r2SCAN meta-GGA predicts that Tl-1212 Cu2YSr2TlO7 has an absolute local spin moment on Cu including SOC of 0.49 μ_B.
r2SCAN+U gives PdNiLa2O6 [P2_1/c] a mean Ni spin magnetic moment including the spin polarization it induces of 2 μ_B.
r2SCAN+rVV10 predicts that CuBrCl3 [P-1] has an interband imaginary permittivity ε″ at 3 eV of 4.3 and an interband imaginary permittivity ε″ at 5 eV of 0.73.
r2SCAN meta-GGA predicts that Rh5CoNb2 [Amm2] has an electronic density of states at the Fermi level N(EF) of 0.55 per eV per atom.
r2SCAN meta-GGA gives MgAgAuIn [F-43m] a K0 of 91 GPa.
r2SCAN+rVV10 gives C8H6CdCl2N4 [Cmcm] an average electron effective mass of 4.60 m_0.
r2SCAN meta-GGA gives Zn3GaAlSe6 [R3] (remark: signs depend on the cell's orientation) a NLO coefficient d33 of 30.9 pm/V, a NLO coefficient d31 of -8.31 pm/V, a NLO coefficient d22 of 2.59 pm/V and a NLO coefficient d11 of 1.67 pm/V.
GGA-PBEsol gives Y2Zr3Zn2 [R3m] (on the lattice of La2Zr3Zn2) (remark: doubtful: the average over energy may be far from the value at the Fermi level itself, and can even change the other way) a mean density of states in a window of roughly ±0.2 eV centred on EF of 0.699 states/eV per atom.
N12 gives ZnGeN2 [I-42d] a lowest optical-branch frequency at the BZ center (negative for an imaginary mode) of 180.1 cm^-1, a relative permittivity εr (electronic contribution, averaged over directions) of 5.652 and an orientationally averaged refractive index in the long-wavelength limit of 2.377. In experiments on ZnGeN2 (alloy, P63mc), the refractive index is 2.35 (film, at 632.8 nm, rutile prism coupling).
rVV10 predicts that Co substituting for Ni in FeNiSe4 [C2/m] (1 in 6) has an energy of substitution of -0.04 eV.
r2SCAN+rVV10 predicts that Bi3SnLa8Te4 [R-3m] has a real permittivity ε′ at 633 nm of 8.7 and an Im(ε) at 633 nm of 7.7.
HSE06 hybrid DFT gives CsAl3Te5 [P21/c] a calculated energy band gap of 2.72 eV.
r2SCAN meta-GGA predicts that D1a Ni4W has a shear modulus of 106 GPa, a Young's modulus (Y) of 279 GPa, a Poisson ratio of 0.32, a crystal density of 12.2 g/cm³, a bulk modulus of 263 GPa and a universal anisotropy index (5G_V/GR + KV/KR − 6) of 1.2. In the lab, Ni4W (alloy, Fm-3m) shows a Young's modulus of 253 GPa (film, nanoindentation).
r2SCAN meta-GGA gives Al2Ga3Mg [Cmmm] an average Bader volume of Mg of 6.1 Å^3, an average Bader volume of Ga of 21.9 Å^3 and an average Bader volume of Al of 15.8 Å^3.
r2SCAN + SOC predicts that holes in BaYCuTe3 [Cmcm] (remark: The undoped crystal's own electrons and holes change the coefficient by 10 μV/K or more up to 10¹⁸ per cm³ at 600 K and up to 10¹⁹ at 900 K, and the second set's often at heavier doping and lower temperature too. Those values hang on the gap, and on giving electrons and holes the same relaxation time. r2SCAN usually makes a gap too narrow. HSE06 gives these bands a gap of 0.90 eV) has a S (300 K, doping 1e+18 cm⁻³) of 380 μV K⁻¹, a S (300 K, doping 1e+19 cm⁻³) of 197 μV K⁻¹, a S (300 K, doping 1e+20 cm⁻³) of 88 μV K⁻¹ and a S (300 K, doping 1e+21 cm⁻³) of 22 μV K⁻¹.
r2SCAN+U+rVV10 gives Co2CeCl8 [C2/c] a mean Co spin magnetic moment including the spin polarization it induces of 3 μ_B.
HSE06 hybrid DFT predicts that Ga2Ag2ScSr [P-3m1] (remark: without LO-TO splitting) has a highest Γ-point phonon frequency of 208 cm^-1.
r2SCAN meta-GGA predicts that Mo4V5Ta [P4/mmm] has a calculated energy band gap of 0.00 eV.
r2SCAN+rVV10 with HSE06 band edges gives Bi_{i} in Bi4Au3La3 [I-43d] (optimal growth conditions for forming the defect) a formation energy E_f of the defect with charge -1 for a Fermi level at the top of the valence band of 4.33 eV.
HSE06+D3(BJ) predicts that C2H6Mg [P2_1/c] (in the unit cell of C2H6Zn) has an average electron effective mass of 0.54 m_0.
r2SCAN meta-GGA gives Ta2RhGa3 [P63/mmc] a calculated band gap in the presence of spin-orbit coupling of 0.00 eV.
r2SCAN meta-GGA gives InCa2Si [Amm2] a (ρλ)_max (worst transport axis) of 147 ×10⁻¹⁶ Ω m².
r2SCAN meta-GGA gives Ga4ScCa3 [P4/mmm] a hyperbolic window width of 0.00 eV and a mean imaginary part of the interband dielectric function from 800 to 2500 nm of 28.
r2SCAN+rVV10 predicts that AmFrI3 [Cmcm] has an absolute local spin moment on Am including SOC of 6.55 μ_B and a net spin moment with SOC of 6.87 μB per formula unit.